DFT results

| Formula | Symmetry | Method | Remark | Result | measured |
|---|---|---|---|---|---|
| Al$_{2}$CeSi$_{2}$ | #164 | r²SCAN | - | largest local moment 0.99 μB; magnetisation μ$_{0M}$ 0.12 T; spin polarization ratio at the Fermi energy (absolute value) 30 %; magnetic energy difference ΔE = E$_{other}$ − E$_{FM}$ (lowest-energy other order) 5 meV per magnetic atom | - |
| KDy2NiO5 | Pnma | r2SCAN+U | 4f moments left out; the magnetic order is undecided | largest local moment 0.93 μB; magnetisation μ$_{0M}$ 0.10 T; magnetic energy difference ΔE = E$_{other}$ − E$_{FM}$ (lowest-energy other order) 0.0 meV per magnetic atom | - |
| NaPt2CrO6 | P63/mcm | r2SCAN+U | the magnetic order is undecided | largest local moment 2.45 μB; magnetisation μ$_{0M}$ 0.25 T; magnetic energy difference ΔE = E$_{other}$ − E$_{FM}$ (lowest-energy other order) 0.0 meV per magnetic atom | - |
| tetragonal spinel manganese(II,III) oxide | - | r²SCAN | - | largest local moment 3.91 μB; magnetisation μ$_{0M}$ 0.00 T; magnetic energy difference ΔE = E$_{other}$ − E$_{FM}$ (lowest-energy other order) -84 meV per magnetic atom | ordered moment = 4.34 μB (hausmannite, for Mn, 4.7 K, tetrahedral A site), saturation magnetisation = 0.274 T (body-centred tetragonal, 0 K) |
| Ir$_{2}$Ni$_{2}$W | #12 | r²SCAN | - | largest local moment 0.28 μB; magnetisation μ$_{0M}$ 0.13 T; spin polarization ratio at the Fermi energy (absolute value) 32 %; magnetic energy difference ΔE = E$_{other}$ − E$_{FM}$ (lowest-energy other order) 3 meV per magnetic atom | - |
| CrTb$_{2}$N$_{2}$S$_{2}$ | #139 | r²SCAN | 4f moments left out | largest local moment 1.57 μB; magnetisation μ$_{0M}$ 0.00 T; spin polarization ratio at the Fermi energy (absolute value) 0.0 %; magnetic energy difference ΔE = E$_{other}$ − E$_{FM}$ (lowest-energy other order) -131 meV per magnetic atom | - |
| GaRh$_{2}$UGe | #129 | r²SCAN | - | largest local moment 2.41 μB; magnetisation μ$_{0M}$ 0.00 T; spin polarization ratio at the Fermi energy (absolute value) 5 %; magnetic energy difference ΔE = E$_{other}$ − E$_{FM}$ (lowest-energy other order) -86 meV per magnetic atom | - |
| Mo$_{2}$CsCl$_{7}$ | #11 | r²SCAN | - | largest local moment 1.97 μB; magnetisation μ$_{0M}$ 0.24 T | - |
| wurtz-stannite MnCu$_{2}$SiS$_{4}$ | - | r2SCAN+rVV10 | - | largest local moment 4.15 μB; magnetisation μ$_{0M}$ 0.00 T; magnetic energy difference ΔE = E$_{other}$ − E$_{FM}$ (lowest-energy other order) -1 meV per magnetic atom | ordered moment = 4.1 μB (for Mn, give or take 0.1, at 2 K, by neutron diffraction, on a powder) |
| MoCoF$_{6}$ | #148 | r2SCAN+U | - | largest local moment 2.65 μB; magnetic energy difference ΔE = E$_{other}$ − E$_{FM}$ (lowest-energy other order) -22 meV per magnetic atom | - |
| CaLuFeO4 | P4/nmm | r2SCAN+U | - | largest local moment 3.81 μB; magnetisation μ$_{0M}$ 0.00 T; magnetic energy difference ΔE = E$_{other}$ − E$_{FM}$ (lowest-energy other order) -262 meV per magnetic atom | - |
| Ni$_{2}$Fe$_{3}$La | #191 | r²SCAN | - | largest local moment 2.85 μB; magnetisation μ$_{0M}$ 1.10 T; spin polarization ratio at the Fermi energy (absolute value) 65 %; magnetic energy difference ΔE = E$_{other}$ − E$_{FM}$ (lowest-energy other order) 21 meV per magnetic atom | - |
| BiRhGd | #62 | r²SCAN | - | largest local moment 7.08 μB; magnetisation μ$_{0M}$ 0.00 T; spin polarization ratio at the Fermi energy (absolute value) 0.0 %; magnetic energy difference ΔE = E$_{other}$ − E$_{FM}$ (lowest-energy other order) -6 meV per magnetic atom | - |
| MnCuLiSe$_{2}$ | #156 | r²SCAN | - | largest local moment 4.14 μB; magnetisation μ$_{0M}$ 0.00 T; magnetic energy difference ΔE = E$_{other}$ − E$_{FM}$ (lowest-energy other order) -104.5 meV per magnetic atom | - |
| NiGdNaH$_{6}$ | #216 | r²SCAN | - | largest local moment 6.92 μB; magnetisation μ$_{0M}$ 0.00 T; spin polarization ratio at the Fermi energy (absolute value) 0.0 %; magnetic energy difference ΔE = E$_{other}$ − E$_{FM}$ (lowest-energy other order) -60 meV per magnetic atom | - |
| Na2IrF6 | P-31m | r²SCAN | - | largest local moment 0.52 μB; magnetisation μ$_{0M}$ 0.00 T; magnetic energy difference ΔE = E$_{other}$ − E$_{FM}$ (lowest-energy other order) -2 meV per magnetic atom | - |